{"formula": "PtI4 (Pbca, Z = 8, diffraction)", "source": "lab-measured", "conventional cell volume [Å³]": 1392}
{"formula": "CuIr2S4 (Fd-3m, 56 atoms per cell, 295 K, diffraction)", "source": "lab-measured", "conventional cell volume [Å³]": 954.9}
{"formula": "CoNi2S4 (spinel, Fd-3m, Z = 8)", "source": "lab-measured", "conventional cell volume [Å³]": 835.4}
{"formula": "Yb2O3 (D5_3 (bixbyite type), Ia-3, Z = 16)", "source": "lab-measured", "conventional cell volume [Å³]": 1122}
{"formula": "CuAl2O4 (Fd-3m, Z = 8, powder XRD)", "source": "lab-measured", "conventional cell volume [Å³]": 526.7}
{"formula": "TbMnO3 (orthorhombic perovskite, Pnma, 20 atoms per cell, Pbnm setting)", "source": "lab-measured", "conventional cell volume [Å³]": 228.8}
{"formula": "ZnP2H6O5 (P21/c, 56 atoms per cell, diffraction)", "source": "lab-measured", "conventional cell volume [Å³]": 575.3}
{"formula": "C6H6O2N2S (P21/c, 68 atoms per cell, 293 K, diffraction)", "source": "lab-measured", "conventional cell volume [Å³]": 733}
{"formula": "NbSe2Cl2 (P-1, Z = 2, diffraction)", "source": "lab-measured", "conventional cell volume [Å³]": 236.8}
{"formula": "K2HgI4 (P31c, Z = 2, diffraction)", "source": "lab-measured", "conventional cell volume [Å³]": 882.2}
{"formula": "C10H7CaN3O5 (P212121, Z = 4, 298 K, diffraction)", "source": "lab-measured", "conventional cell volume [Å³]": 1067}
{"formula": "Ca10(PO4)6Cl2 (hexagonal, P63/m, Z = 1, powder)", "source": "lab-measured", "conventional cell volume [Å³]": 544.1}
{"formula": "C10H10Cl2N2Pt (P-1, 25 atoms per cell, 100 K, diffraction)", "source": "lab-measured", "conventional cell volume [Å³]": 284.5}
{"formula": "CrN (Pnma, Z = 4, diffraction)", "source": "lab-measured", "conventional cell volume [Å³]": 70.54}
{"formula": "NaNbO3 (Pm-3m, 5 atoms per cell, diffraction)", "source": "lab-measured", "conventional cell volume [Å³]": 59.59}
{"formula": "CO2 (Pa-3, Z = 4, 150 K, diffraction)", "source": "lab-measured", "conventional cell volume [Å³]": 177.9}
{"formula": "AgCSO3F3 (R-3, hexagonal axes, 54 atoms per cell, 100 K, diffraction)", "source": "lab-measured", "conventional cell volume [Å³]": 798.1}
{"formula": "Dy2MgSi2 (P4/mbm, 10 atoms per cell, diffraction)", "source": "lab-measured", "conventional cell volume [Å³]": 213.6}
{"formula": "AgCl (Fm-3m, Z = 4, diffraction)", "source": "lab-measured", "conventional cell volume [Å³]": 170.6}
{"formula": "Rb3PW12O40 (Pn-3m, 112 atoms per cell, 295 K, diffraction)", "source": "lab-measured", "conventional cell volume [Å³]": 1586}
{"formula": "LuAuSn (MgAgAs type, F-43m, Z = 4, X-ray powder diffraction)", "source": "lab-measured", "conventional cell volume [Å³]": 282.7}
{"formula": "C4H6FO6Tb (C2/m, 72 atoms per cell, 293 K, diffraction)", "source": "lab-measured", "conventional cell volume [Å³]": 720.6}
{"formula": "LuPd3 (Pm-3m, Z = 1, diffraction)", "source": "lab-measured", "conventional cell volume [Å³]": 65.4}
{"formula": "SrBiAu (P63/mmc, 6 atoms per cell, 295 K, X-ray diffraction)", "source": "lab-measured", "conventional cell volume [Å³]": 172.5}